DFT results

At the HSE06+D3 level, a sheet of ZrSeHI (two layers, turned 180°, Se over I) shows a calculated bandgap of 0.9 eV.
According to GW (G0W0 from r2SCAN), MgCl2·H2O [Pnma] has a calculated bandgap of 9.0 eV.
According to hybrid DFT (HSE06), Y2WO6 [C2/c] has a calculated bandgap of 4.1 eV.
According to DSH, Cs4AuI2Cl [P2/m] has a calculated bandgap of 5.1 eV.
At the hybrid DFT (HSE06) level, RbTlCdO2 [C2/m] shows a calculated bandgap of 2.1 eV.
According to hybrid DFT (HSE06), a (11-20) slab of KN3 [R-3m] (6.2 Å thick layer) has a calculated bandgap of 4.6 eV.
According to DFT (r2SCAN), Li4Zr3S8 [R-3m] has a calculated bandgap of 0.9 eV.
At the r2SCAN+rVV10 level, ordered Cd0.2Zn0.8S [I-4] shows a calculated bandgap of 2.4 eV. When Cd0.2Zn0.8S (alloy, F-43m) is measured, the band gap is 3.25 eV (film, 190 nm, optical absorption).